Simulation summary

r2SCAN meta-GGA gives CaMg4 (space group #71) a colour CIELAB (L*) of 92, a colour CIELAB (a*) of -1, a colour CIELAB (b*) of 1 and a colour CIELAB (C*) of 1.
DD-r2SCANH gives Cs2KGaF6 (space group Fm-3m) a calculated smallest direct gap of 11.78 eV.
r2SCAN with spin–orbit coupling predicts that hole carriers in AgCuIn2S4 (space group #82) (remark: The undoped crystal's own electrons and holes change the coefficient by 10 μV/K or more up to 10¹⁹ per cm³ at 600 K and up to 10¹⁹ at 900 K, and the second set's often at heavier doping and lower temperature too. Those values, of which some even have their sign reversed, hang on the gap, and on giving electrons and holes the same relaxation time. r2SCAN usually makes a gap too narrow. HSE06 gives these bands a gap of 1.26 eV) has a highest power factor over relaxation time (300 K) of 15 ×10¹⁰ W/(m K² s), a highest power factor over relaxation time (600 K) of 38 ×10¹⁰ W/(m K² s) and a highest power factor over relaxation time (900 K) of 52 ×10¹⁰ W/(m K² s).
BEEF-vdW predicts that Sc5Ga3 (space group #193) has a magnetic moment of 0.00 μB per atom.
HSE06 hybrid DFT gives rock-salt lithium iodide a calculated band gap of 5.31 eV. Measurements on LiI (Fm-3m) find a band gap of 6.1 eV (rock salt, mostly low-temperature values).
r2SCAN meta-GGA gives AgRu3O12 (space group #161) a Curie temperature of 36 K, a mean field temperature of 65 K, a Curie Weiss temperature of 65 K, a magnon bandwidth of 145 meV, a spin wave stiffness of 274 meV Å² and an exchange stiffness of 0.32 pJ/m.
r2SCAN and HSE06 gives CuZn2F6 (space group #136) a static dielectric constant of 7.2.
AM05 gives rutile-type zinc fluoride a bulk modulus of 104 GPa. Experimentally, it has a bulk modulus of 105.15 GPa (rutile, 296 K, adiabatic, Hill average from single-crystal elastic constants, ultrasonic pulse).
HSE06 hybrid DFT predicts that substitutional Ca on the Al site adjacent to substitutional N on the O site in alpha-alumina (space group #167) (remark: the host may rearrange around Ca_Al–N_O(+2)) has a transition level above valence band (+2/0) of 2.01 eV and a transition level below conduction band (+2/0) of 6.10 eV.
r2SCAN+rVV10 predicts that LaFeP (space group #129) has a field gradient Vzz (La) of -7.93 ×10²¹ V/m², a field gradient's asymmetry (La) of 0.00, a quadrupole coupling size (La) of 39.5 MHz, a highest NQR line (La) of 8.47 MHz, a field gradient Vzz (Fe) of -1.93 ×10²¹ V/m² and a field gradient's asymmetry (Fe) of 0.00.
r2SCAN and HSE06 gives barium hexahydroxocuprate(II) (space group #14) an electronic permittivity of 2.99, an ionic permittivity of 7.85, a refractive index of 1.73, a birefringence of 0.032, a reflectance below the gap of 0.071 and an electronic polarisability of 15.5 Å³ per formula unit.
GGA-PBEsol gives MgScGa6 (space group P4/mmm) a calculated band gap of 0.00 eV.
r2SCAN meta-GGA gives AgAl3AsPS2 (space group Pmc21) a bulk modulus of 74 GPa.
r2SCAN meta-GGA gives MgCdSeS (space group #1) a static dielectric constant of 9.3.
r2SCAN meta-GGA predicts that NiPtSi (space group #62) has an interband ε2 (0.5 eV) of 93, an interband ε2 (0.75 eV) of 37, an interband ε2 (1 eV) of 27, an interband ε2 (1.25 eV) of 23, an interband ε2 (1.5 eV) of 21 and an interband ε2 (2 eV) of 15.
r2SCAN meta-GGA gives NaCaBiO3 (space group #15) a quadrupole coupling size (Ca) of 1.95 MHz, a highest NQR line (Ca) of 0.413 MHz, a field gradient Vzz (Bi) of -6.99 ×10²¹ V/m², a field gradient's asymmetry (Bi) of 0.06, a quadrupole coupling size (Bi) of 71.3 MHz and a highest NQR line (Bi) of 11.9 MHz.
r2SCAN+rVV10 gives I4/mmm La2BiO2(103) on F-43m AlAs(110) a shortest distance across of 1.79 Å and an interface dipole of -1.54 eV.
r2SCAN meta-GGA predicts that a neutral Ba-site vacancy in barium zirconate (space group #140) (Ba-rich) has a formation energy of 9.39 eV.
r2SCAN meta-GGA gives the Ti3GaC2 MAX phase (20-21) surface a surface energy of 2.23 J/m².
r2SCAN meta-GGA predicts that Y4CNS2 (space group #10) has a unscreened plasma energy of free electrons of 4.02 eV, a least unscreened plasma energy over polarisations of 3.75 eV, a lowest plasmon of 1.37 eV, a width of clear window above plasmon of 0.41 eV, a sunlight absorbed by an opaque piece of 62 % and a daylight through a 10 nm film of 62 %.
r2SCAN+rVV10 predicts that Cs5TlCl6 (space group #12) has an electron mass (at 14° from a) of 1.6 m_e, an electron mass (along b) of 1.9 m_e and an electron mass (at 14° from the normal to the ab plane) of 3.4 m_e.
r2SCAN+rVV10 predicts that I41/amd ZrSiO4(110) on P-4m2 CdZnTe2(112) [zincblende (110)] has a work of separation of 0.56 J/m², a shortest distance across of 2.00 Å and an interface dipole of 0.16 eV.
r2SCAN meta-GGA gives Nb2Mn21C6 (space group Fm-3m) a formation energy of 0.00 eV per atom.
r2SCAN meta-GGA predicts that ordered Mg0.5Zn0.5Zr3 (space group #200) has a field gradient Vzz (Mg) of 0.00 ×10²¹ V/m², a field gradient Vzz (Zr) of 12.7 ×10²¹ V/m², a field gradient's asymmetry (Zr) of 0.01, a quadrupole coupling size (Zr) of 53.9 MHz, a highest NQR line (Zr) of 16.2 MHz and a field gradient Vzz (Zn) of 0.00 ×10²¹ V/m².
r2SCAN with spin–orbit coupling gives n-type carriers in SrMg2N2 (space group #164) a Seebeck coefficient at 900 K (doping 1e+18 per cm³) of -680 μV/K, a Seebeck coefficient at 900 K (doping 1e+19 per cm³) of -482 μV/K, a Seebeck coefficient at 900 K (doping 1e+20 per cm³) of -289 μV/K and a Seebeck coefficient at 900 K (doping 1e+21 per cm³) of -122 μV/K.
r2SCAN+rVV10 predicts that bismuth tellurobromide (space group #156) has an electron mass (in the ab plane) of 0.17 m_e and an electron mass (along c) of 0.79 m_e. Experimentally, it has an electron mass of 0.16 m_e (in the basal plane, Shubnikov-de Haas oscillations).
r2SCAN meta-GGA gives PdSi2P3 (space group Imm2) a unscreened plasma energy of free electrons of 2.13 eV, a least unscreened plasma energy over polarisations of 0.66 eV, a lowest plasmon of 0.79 eV, an interband onset of 0.87 eV, a width of clear window above plasmon of 0.08 eV and a sunlight absorbed by an opaque piece of 58 %.
r2SCAN meta-GGA predicts that TmCuB5O10 (space group #72) (600 K) has a lattice thermal conductivity of 3.4 W/(m K), an isotopically pure lattice thermal conductivity of 3.5 W/(m K), a lattice thermal conductivity in 100 nm grains of 3.1 W/(m K), a lattice thermal diffusivity of 0.98 mm²/s, an isochoric heat capacity of 3.46 MJ/(m³ K) and a heat capacity weighted anharmonic linewidth percent of frequency of 3.8.
r2SCAN+rVV10 gives YPd3Bi3 (space group #8) a magnetic moment of 0.00 μB per atom.
r2SCAN meta-GGA predicts that CaEuO(BO3) (space group #62) has an energy above hull of 0.0 meV/atom, a cohesive energy of 6.23 eV/atom and a density of 4.73 g/cm³.
r2SCAN meta-GGA predicts that the Ba3In2O6 (001) surface (space group #139) has a surface ionization energy of 4.40 eV.
HSE06 with spin–orbit coupling gives holes in ScAl3N4 (space group Cm) a Seebeck coefficient at 300 K (doping 1e+18 per cm³) of 774 μV/K, a Seebeck coefficient at 300 K (doping 1e+19 per cm³) of 576 μV/K, a Seebeck coefficient at 300 K (doping 1e+20 per cm³) of 378 μV/K and a Seebeck coefficient at 300 K (doping 1e+21 per cm³) of 186 μV/K.